Computed values

chalcopyrite CuInSe2 in I-42d
functional: revTPSS
longitudinal acoustic velocity (vL): 3.88 km/s
transverse speed of sound: 1.89 km/s
Debye temperature: 215 K
expt.: longitudinal speed of sound = 3.77 km/s (diamond-like, literature experiment), transverse speed of sound = 2.1 km/s (diamond-like, literature experiment), Debye temperature = 221.9 K (chalcopyrite)

rutile nickel difluoride in P42/mnm, #136
functional: optB86b-vdW
longitudinal acoustic velocity (vL): 5.88 km/s
transverse speed of sound: 2.73 km/s
Debye temperature: 397 K
expt.: longitudinal speed of sound = 6.147 km/s (rutile, 300 K, isotropic Hill average from single-crystal elastic constants, ultrasonic pulse), transverse speed of sound = 3.088 km/s (rutile, 300 K, isotropic Hill average from single-crystal elastic constants, ultrasonic pulse), Debye temperature = 459 K (single crystal, from elastic constants)

cadmium silicon diphosphide in I-42d, #122
functional: BLYP
longitudinal acoustic velocity (vL): 5.60 km/s
transverse speed of sound: 3.25 km/s
Debye temperature: 376 K
expt.: Debye temperature = 282 K (chalcopyrite)

non-crystalline boron silicon oxynitride (B0.5Si0.5O1.384N0.244)
functional: r2SCAN+rVV10
remark: a learned potential made the glass; the cells have voids
longitudinal sound speed cL: 5.58 km/s
vT: 3.27 km/s